compound & symmetry & system & method & remark & result & experimental value \\
\hline
MnCuZn$_2$Sb$_2$ (manganese copper zinc antimonide) & P$\bar{4}$m2, No. 115 & - & r²SCAN & - & theoretical band gap E$_g$ 0.0 eV & - \\
intermetallic ScMgRh$_2$ & Fm$\bar{3}$m, No. 225 & - & phonons alone in r2SCAN, at 300 K & - & r2SCAN electron mean free path at 300 K 22.5 nm & - \\
2H delafossite YCuO$_2$ & - & at 6 gigapascals & GGA-PBE & - & low-frequency dielectric constant 10 & - \\
LiSn$_2$P$_2$ (lithium tin phosphide) & R$\bar{3}$m, No. 166 & - & rev-vdW-DF2 & - & average volume per atom 23 Å³ per atom & - \\
intermetallic Li$_3$In$_2$ & R$\bar{3}$m, No. 166 & - & GGA-PBEsol & - & average volume per atom 18 Å³ per atom & volume = 19.18 Å³/atom (diffraction) \\
ordered WSe$_{0.5}$Te$_{1.5}$ & P3m1, No. 156 & biaxial ε$_∥$ = -2.4%, (0001) plane & PBE+D3(BJ) & - & lowest ω$_{opt}$(Γ) (< 0 if imaginary) 29.13 1/cm & - \\
half-Heusler TiNiGe & - & - & GGA-PBE & without LO-TO splitting & highest optical phonon frequency at Γ 275 1/cm & - \\
ZrHf$_2$C$_3$ (zirconium hafnium carbide) & Immm, No. 71 & keeping the ZrTa$_2$C$_3$ lattice & GGA-PBE & - & theoretical band gap E$_g$ 0.0 eV & - \\
YC6 & Pm-3m & - & r²SCAN & - & mean distance to the closest neighbouring atom 1.539 Å; unit cell dimension a 4.060 Å & - \\
L21 ThAu$_2$In & - & (111) slab & GGA-PBE & - & surface energy per unit area 0.9 J m⁻² & - \\
Ga$_2$AlP$_3$ (gallium aluminum phosphide) & I$\bar{4}$m2, No. 119 & - & RPBE & - & hole effective mass m$_h$* harmonically averaged over directions 0.246 mₑ & - \\
rock-salt ScP & Fm-3m & at 16 GPa & r²SCAN & - & density of states N(E) averaged over approximately E$_F$ ± 0.2 eV 0.110 states/eV per atom; polarization-averaged intraband plasma energy 3.454 eV; orientation-averaged ρλ product 34.44 10⁻¹⁶ Ω m² & - \\
ordered HgS$_{0.5}$Te$_{0.5}$ & P$\bar{4}$m2, No. 115 & - & GGA-PBEsol & - & lowest ω$_{opt}$(Γ) (< 0 if imaginary) 16.81 1/cm & - \\
Pd2AuCuSn & P3m1 & - & GGA-PBEsol & - & lowest ω$_{opt}$(Γ) (< 0 if imaginary) 68.60 1/cm & - \\
Lu$_3$AlN (lutetium aluminum nitride) & Pm$\bar{3}$m, No. 221 & - & r²SCAN & - & minimum over directions of the r2SCAN phonon-limited resistivity ρ at 300 K 24.18 uOhm cm & - \\
CsBr$_2$F & P$\bar{6}$m2, No. 187 & - & an optimally tuned hybrid (PBE-based, with a spin-orbit correction) & - & theoretical E$_g$,dir − E$_g$,fund (OT hybrid functional) 0.00 eV & - \\
collapsed tetragonal CaFe2As2 & I4/mmm & - & DFT-LDA & - & average volume per atom 15 Å³ per atom & - \\
NaRhSi2O6 & C2/c & - & HSE & - & theoretical E$_g$^dir 3.85 eV & - \\
intermetallic Ti$_2$Cu$_2$In & I4/mmm, No. 139 & - & r²SCAN & - & mass per unit volume 7.15 g/cm³; E$_{coh}$ 4.06 eV atom⁻¹; total density of states (TDOS) at E$_F$ 0.58 per eV per atom & - \\
C15 ZrCo$_2$ & Fd$\bar{3}$m, No. 227 & - & GGA-PBE & - & mass per unit volume 8.46 g/cm³; energy above the convex hull of competing phases -49 meV atom⁻¹; E$_{coh}$ 5.74 eV atom⁻¹; total density of states (TDOS) at E$_F$ 1.29 per eV per atom & density = 8.46 g/cm³ \\
MgSnP2 & Cc & - & r2SCANh & - & average volume per atom 28 Å³ per atom & - \\
WFeP$_2$ (tungsten iron phosphide) & P2$_1$/m, No. 11 & NSP calculation & r²SCAN & - & mass per unit volume 9.56 g/cm³; E$_{coh}$ 5.18 eV atom⁻¹; total density of states (TDOS) at E$_F$ 0.549 per eV per atom & - \\
Zn in AlN & - & - & HSE06 with charge correction, and PBE+U band edges corrected to HSE06 & - & trap energy measured from the top of the valence band 0.9223 eV; emission energy 4.18 eV & - \\
Bi$_2$CdTe$_4$ (bismuth cadmium telluride) & R$\bar{3}$m, No. 166 & - & r2SCAN, of the electrons alone, at long wavelengths & - & linear birefringence 0.532; refraction index 4.489 & - \\